According to r2SCAN+U, FeZnNa$_4$O$_6$ (space group C2, #5) has a cell volume per atom of 11 A^3/atom.
At the r2SCAN-L level, Cu8SiGe (space group P4/m) shows a cell volume per atom of 12 A^3/atom.
According to r2SCAN, MgSrNI (space group P$\bar{3}$m1, #164) has a cell volume per atom of 22 A^3/atom.
According to PBEsol, In2C (space group P63/mmc) has a cell volume per atom of 19 A^3/atom.
According to r2SCAN, Cu$_5$Pt$_3$ (space group P6$_3$/mmc, #194) has a cell volume per atom of 13 A^3/atom.
At the CHGNet 0.3.0 (machine-learned potential) level, PbGe2SSe2 (space group Imm2) (at 4 GPa) shows a cell volume per atom of 23 A^3/atom.
According to HSEsol, PbSi$_5$C$_4$Ge$_2$ (space group P3m1, #156) has a cell volume per atom of 14 A^3/atom.
At the r2SCAN+rVV10 level, C$_{19}$H$_{17}$ClO (space group P2$_1$, #4) shows a cell volume per atom of 10 A^3/atom.
At the r2SCAN level, AlZnRuNi (space group F$\bar{4}$3m, #216) shows a cell volume per atom of 12 A^3/atom.
According to PBEsol, WRuO$_4$ (space group I4$_1$md, #109) has a cell volume per atom of 11 A^3/atom.
At the r2SCAN+rVV10 level, K2Yb2BiAs (space group P4mm) shows a cell volume per atom of 36 A^3/atom.
According to r2SCAN, Ag$_2$Cd$_3$P$_4$O$_{14}$ (space group P$\bar{1}$, #2) has a cell volume per atom of 12 A^3/atom.
At the PET-OMat-S (machine-learned potential) level, Cu$_2$BaGeS$_3$Se (space group P1, #1) ((100) in-plane biaxial strain of -2%) (remark: doubtful: the cells may differ in a second way, such as a distortion that only some of them made, so their differences needn't come from the stated change) shows a cell volume per atom of 23 A^3/atom.
According to HSE06, Al$_3$PtPd$_2$ (space group P4/mmm, #123) has a cell volume per atom of 14 A^3/atom.
At the MS-B86bl level, Cd$_3$Ir$_2$Sc$_3$ (space group P$\bar{6}$2m, #189) shows a cell volume per atom of 20 A^3/atom.
At the HSE06 level, Rb2SnClBr5 (space group I4mm) shows a cell volume per atom of 35 A^3/atom.
According to MS-B86bl, PtPdNb$_2$Ge$_2$ (space group Pmc2$_1$, #26) has a cell volume per atom of 16 A^3/atom.
At the r2SCAN+D3(BJ)-ATM level, LiO (lithium peroxide) (space group P$\bar{6}$m2, #187) shows a cell volume per atom of 8 A^3/atom. In experiments on LiO (P63/mmc), the volume is 8.37 Å³/atom (diffraction).
At the r2SCAN+rVV10 level, MgCaBaCl$_6$ (space group P$\bar{3}$1c, #163) shows a cell volume per atom of 29 A^3/atom.
According to r2SCAN, K13Na2Te (space group P-3m1) has a cell volume per atom of 71 A^3/atom.
At the r2SCAN level, Sc$_2$Se$_2$Te (space group Immm, #71) shows a cell volume per atom of 27 A^3/atom.
According to r2SCAN, PtNi (space group P6$_3$/mmc, #194) has a cell volume per atom of 13 A^3/atom.
At the rVV10 level, C$_4$H$_9$NO$_4$Se (space group Pc, #7) ((001) in-plane biaxial strain of +0.8%) shows a cell volume per atom of 10 A^3/atom.
According to r2SCANh, Ti$_2$SiN (space group P6$_3$/mmc, #194) has a cell volume per atom of 12 A^3/atom.
According to WC, GaAs (gallium arsenide) has a cell volume per atom of 23 A^3/atom. Experiment gives GaAs (F-43m) a volume of 22.59 Å³/atom (diffraction).
At the r2SCAN+rVV10 level, RhInI$_6$ (space group C2, #5) shows a cell volume per atom of 36 A^3/atom.
According to PET-MAD-S 1.6+D3(BJ) (machine-learned potential), ordered Sc$_{0.25}$Ga$_{0.25}$Al$_{0.5}$N (space group P$\bar{4}$2m, #111) ((001) in-plane biaxial strain of +1%) has a cell volume per atom of 12 A^3/atom.
At the SevenNet-0 (machine-learned potential) level, AlB2-type scandium diboride (space group P6/mmm, #191) shows a cell volume per atom of 10 A^3/atom. Experiment gives it a volume of 10.08 Å³/atom (diffraction).
According to MACE-MPA-0 (machine-learned potential), RhBa (space group P6$_3$/mmc, #194) has a cell volume per atom of 31 A^3/atom.
At the r2SCAN level, ordered SnS$_{0.5}$Se$_{1.5}$ (space group C2, #5) shows a cell volume per atom of 32 A^3/atom.
According to r2SCAN, Pt$_9$Y$_2$Sb (space group P4/mmm, #123) has a cell volume per atom of 17 A^3/atom.
According to LDA, Ir$_2$SOCl$_2$ (space group Pm, #6) has a cell volume per atom of 16 A^3/atom.